According to PET-MAD-S 1.6 (machine-learned potential), LaCu₂Al (space group R3̄m, #166) has an elastic constant C44 of 26.91 GPa, a Poisson's ratio (Hill average) of 0.325, a longitudinal speed of sound in a polycrystal of 4.641 km/s, a transverse speed of sound in a polycrystal of 2.365 km/s and an elastic Debye temperature of 292.7 K.
According to rigid-ion Morse (force field), Ba3Ti2O7 (space group I4/mmm) has an elastic constant C44 of 42.98 GPa, a Poisson's ratio (Hill average) of 0.308, a longitudinal speed of sound in a polycrystal of 5.662 km/s, a transverse speed of sound in a polycrystal of 2.982 km/s and an elastic Debye temperature of 409.2 K.
At the SevenNet-l3i5 (machine-learned potential) level, MgLaCoAl₂ (space group P4/mmm, #123) shows an elastic constant C44 of 16.38 GPa, a Poisson's ratio (Hill average) of 0.320, a longitudinal speed of sound in a polycrystal of 5.042 km/s, a transverse speed of sound in a polycrystal of 2.592 km/s and an elastic Debye temperature of 319.8 K.
At the PET-MAD-S 1.6 (machine-learned potential) level, Ag₂Cu₂TiS₄ (space group I4̄2m, #121) shows an elastic constant C44 of 13.58 GPa, a Poisson's ratio (Hill average) of 0.351, a longitudinal speed of sound in a polycrystal of 4.325 km/s, a transverse speed of sound in a polycrystal of 2.072 km/s and an elastic Debye temperature of 255.9 K.
According to HSE06, B2 NiHf (space group Pm3̄m, #221) has an elastic constant C44 of 42.09 GPa, a Poisson's ratio (Hill average) of 0.394, a longitudinal speed of sound in a polycrystal of 4.104 km/s, a transverse speed of sound in a polycrystal of 1.719 km/s and an elastic Debye temperature of 230.2 K.
According to PET-OMat-S (machine-learned potential), Mo₂IrNi (space group I4/mmm, #139) has an elastic constant C44 of 156.7 GPa, a Poisson's ratio (Hill average) of 0.315, a longitudinal speed of sound in a polycrystal of 5.643 km/s, a transverse speed of sound in a polycrystal of 2.934 km/s and an elastic Debye temperature of 404.8 K.
At the SevenNet-0 (machine-learned potential) level, IrCu12Ga3 (space group P4/mmm) shows an elastic constant C44 of 30.40 GPa, a Poisson's ratio (Hill average) of 0.411, a longitudinal speed of sound in a polycrystal of 4.016 km/s, a transverse speed of sound in a polycrystal of 1.560 km/s and an elastic Debye temperature of 226.2 K.
Measurements on CdSe (P63mc) at ambient pressure find a Poisson's ratio of 0.37, a longitudinal speed of sound of 3.68 km/s (polycrystal, 295 K, ultrasonic pulse-echo), a transverse speed of sound of 1.622 km/s (polycrystal, 295 K, ultrasonic pulse-echo) and a Debye temperature of 181 K. According to PBEsol, CdSe (space group Fm-3m) (at 2 GPa) has an elastic constant C44 of 25.40 GPa, a Poisson's ratio (Hill average) of 0.324, a longitudinal speed of sound in a polycrystal of 4.130 km/s, a transverse speed of sound in a polycrystal of 2.107 km/s and an elastic Debye temperature of 251.6 K.
At the EAM (force field) level, Fe₂Co₂Ni (space group R3m, #160) shows an elastic constant C44 of 41.62 GPa, a Poisson's ratio (Hill average) of 0.354, a longitudinal speed of sound in a polycrystal of 4.960 km/s, a transverse speed of sound in a polycrystal of 2.360 km/s and an elastic Debye temperature of 352.3 K.
Measurements on TaNi2Al (Heusler, Fm-3m) find a Debye temperature of 299 K. At the PET-OMat-S (machine-learned potential) level, TaNi₂Al (space group P4/mmm, #123) shows an elastic constant C44 of 119.9 GPa, a Poisson's ratio (Hill average) of 0.315, a longitudinal speed of sound in a polycrystal of 5.229 km/s, a transverse speed of sound in a polycrystal of 2.715 km/s and an elastic Debye temperature of 383.5 K.
According to PBEsol, TiCo4Au (space group F-43m) (remark: doubtful) has an elastic constant C44 of 91.50 GPa, a largest spin moment on one atom of 1.334 μB, a Poisson's ratio (Hill average) of 0.315, a longitudinal speed of sound in a polycrystal of 5.369 km/s, a transverse speed of sound in a polycrystal of 2.790 km/s and an elastic Debye temperature of 404.1 K.
According to PET-OMat-S (machine-learned potential), Hf₄PdAl (space group I422, #97) has an elastic constant C44 of 34.78 GPa, a Poisson's ratio (Hill average) of 0.399, a longitudinal speed of sound in a polycrystal of 3.539 km/s, a transverse speed of sound in a polycrystal of 1.450 km/s and an elastic Debye temperature of 180.0 K.
At the PET-MAD-S 1.6 (machine-learned potential) level, LaCaPS (space group R3̄m, #166) shows an elastic constant C44 of 36.44 GPa, a Poisson's ratio (Hill average) of 0.364, a longitudinal speed of sound in a polycrystal of 4.412 km/s, a transverse speed of sound in a polycrystal of 2.038 km/s and an elastic Debye temperature of 226.8 K.
According to PET-OMat-S (machine-learned potential), NbCr₃CN₃ (space group P3m1, #156) has an elastic constant C44 of 186.3 GPa, a Poisson's ratio (Hill average) of 0.235, a longitudinal speed of sound in a polycrystal of 8.618 km/s, a transverse speed of sound in a polycrystal of 5.070 km/s and an elastic Debye temperature of 801.4 K.
According to PET-MAD-S 1.6 (machine-learned potential), NaSnCl3 (space group R3c) has an elastic constant C44 of 5.69 GPa, a highest zone-centre vibration of the computed cell of 266.1 cm⁻¹, a Poisson's ratio (Hill average) of 0.253, a longitudinal speed of sound in a polycrystal of 2.355 km/s, a transverse speed of sound in a polycrystal of 1.354 km/s and an elastic Debye temperature of 143.6 K.
According to PBEsol, Zr₂RuRh (space group Fm3̄m, #225) has an elastic constant C44 of 57.84 GPa, a Poisson's ratio (Hill average) of 0.393, a longitudinal speed of sound in a polycrystal of 5.125 km/s, a transverse speed of sound in a polycrystal of 2.148 km/s and an elastic Debye temperature of 281.0 K.